* SrGd2O4 in Fd-3m, cubic: r2SCAN and HSE06 total (electronic + ionic) dielectric constant 14.9
* bilayer with WS2 on top of HfNI: r2SCAN+rVV10 with HSE06 band edges conduction band step from HfNI to WS2 0.0623 eV
* K4LiNp3O12 in Im-3m: HSE06 calculated E_gap 2.96 eV
* Sm16AsS15 in Im-3m: the Hubbard-I limit (on PBEsol, with multiplets scaled to measurement) unoccupied 4f level position (E_F = 0) 0.40 eV, rare-earth valence (Hubbard-I) 3
* Tl2MoSCl5 in I4mm, tetragonal: r2SCAN+U+rVV10 energy above the convex hull 114 meV per atom, mass density 5.16 g cm⁻³, formation energy per atom including spin-orbit coupling -0.959 eV per atom
* ScHfZr2O in P4/mmm, tetragonal: r2SCAN EFG V_zz (O) -1.71 ×10²¹ V/m², (V_xx − V_yy)/V_zz at the O site 0.00, magnitude of the O quadrupole coupling constant 1.06 MHz, highest nuclear quadrupole resonance frequency of oxygen 0.318 MHz
* ZrIn3 in I4/mmm: r2SCAN EFG V_zz (Zr) -2.05 ×10²¹ V/m², (V_xx − V_yy)/V_zz at the Zr site 0.00, magnitude of the Zr quadrupole coupling constant 8.72 MHz, highest nuclear quadrupole resonance frequency of zirconium 2.62 MHz
* C12H8CuN6O7 in C2/c, monoclinic: HSE06 calculated E_gap 3.83 eV
* Mg2GeO4 in Imma, orthorhombic: HSE06 volume per atom 10.3 Å^3/atom [measured: Mg2GeO4 (Fd-3m): volume 10.01 Å³/atom (diffraction)]
* TeSe3O in P1, triclinic, p-type transport: HSE06 with spin–orbit coupling max. power factor/τ (T = 300 K) 10 ×10¹⁰ W/(m K² s), max. power factor/τ (T = 600 K) 16 ×10¹⁰ W/(m K² s), max. power factor/τ (T = 900 K) 16 ×10¹⁰ W/(m K² s)
* Rb2Ni2CoS4 in Fmmm: r2SCAN effective mass of holes in the b direction 1.7 mₑ, hole mass along the a-axis 5.2 mₑ
* Ba2MgPd in R3m: MACE-MPA-0 (machine-learned potential) K_0 14 GPa
* Ta3N5(110) grown on ScAl3N4(010) [wurtzite (11-20)]: r2SCAN+rVV10 work of separation W_sep 1.95 J m-2, shortest distance across the interface 1.86 Å, interface dipole (ID) 1.37 eV
* titanite-type CaAlTaO5, p-type transport: r2SCAN with spin–orbit coupling thermopower at 600 K for a doping level of 1e+18 cm⁻³ 777 uV/K, thermopower at 600 K for a doping level of 1e+19 cm⁻³ 579 uV/K, thermopower at 600 K for a doping level of 1e+20 cm⁻³ 381 uV/K, thermopower at 600 K for a doping level of 1e+21 cm⁻³ 190 uV/K
* NdPdAs in P6_3/mmc, hexagonal, p-type transport: r2SCAN with spin–orbit coupling (remark: The undoped crystal's own electrons and holes change the coefficient by 10 μV/K or more up to 10²⁰ per cm³ at 300 K, up to 10²¹ at 600 K and up to 10²¹ at 900 K, and the second set's often at heavier doping and lower temperature too. Those values, of which some even have their sign reversed, hang on the overlap, and on giving electrons and holes the same relaxation time. r2SCAN can close a real gap. In the DFT code and without spin-orbit coupling, HSE06 gives these bands no gap) thermopower at 300 K for a doping level of 1e+18 cm⁻³ -7 uV/K, thermopower at 300 K for a doping level of 1e+19 cm⁻³ -7 uV/K, thermopower at 300 K for a doping level of 1e+20 cm⁻³ -6 uV/K, thermopower at 300 K for a doping level of 1e+21 cm⁻³ 10 uV/K
* half-Heusler TiIrSn: r2SCAN absorption cross section per particle volume (C_abs/V) for a small sphere immersed in water, 400 to 700 nm 13 μm²/μm³, absorption cross section per particle volume (C_abs/V) for a small sphere immersed in water, 700 to 1350 nm 2.9 μm²/μm³
* LiTiO2 in P-1, triclinic: HSE06 calculated smallest valence-to-conduction band separation at the same k-point 1.65 eV
* Ti6Mo2Cu3Ni in I4mm: PBEsol volume per atom 14.3 Å^3/atom
* BiSiTe3 in P-31m, trigonal, p-type transport: r2SCAN with spin–orbit coupling (remark: The undoped crystal's own electrons and holes change the coefficient by 10 μV/K or more up to 10¹⁹ per cm³ at 600 K and up to 10¹⁹ at 900 K, and the second set's often at heavier doping and lower temperature too. Those values, of which some even have their sign reversed, hang on the gap, and on giving electrons and holes the same relaxation time. r2SCAN usually makes a gap too narrow. HSE06 gives these bands a gap of 0.34 eV) maximum power factor per unit relaxation time (PF/τ) for Seebeck magnitudes ≥ 100 μV/K at 300 K 5.6 ×10¹⁰ W/(m K² s), maximum power factor per unit relaxation time (PF/τ) for Seebeck magnitudes ≥ 100 μV/K at 600 K 25 ×10¹⁰ W/(m K² s)
* SbNO in Cc, monoclinic, ε_biax = +0.5% in the (001) plane: HSE06 calculated direct gap E_g,dir 3.108 eV, E(ε) − E(0) 0.120 meV per atom, avg. in-plane stress (+ = tension) 0.197 GPa
* Pb(OH)Cl in C2/m, monoclinic, conduction-band electrons: r2SCAN with spin–orbit coupling max. power factor/τ (T = 300 K) 6.8 ×10¹⁰ W/(m K² s), max. power factor/τ (T = 600 K) 16 ×10¹⁰ W/(m K² s), max. power factor/τ (T = 900 K) 24 ×10¹⁰ W/(m K² s)
* Ca2Ir3AuGe4 in P-4m2, tetragonal: r2SCAN interband imaginary permittivity ε″ at 3 eV 7.2, interband imaginary permittivity ε″ at 5 eV 6.4
* ordered Ba0.8Sr0.2O in R-3m, rhombohedral: diffusion Monte Carlo on cohesion (with LDA's fixed nodes) diffusion Monte Carlo cohesive energy 5.06 eV per atom
* Rb2MgSe2 in Ibam, orthorhombic: r2SCAN+rVV10 Bader partial charge averaged over Rb sites 0.79 e, Bader partial charge averaged over Mg sites 1.63 e, Bader partial charge averaged over Se sites -1.61 e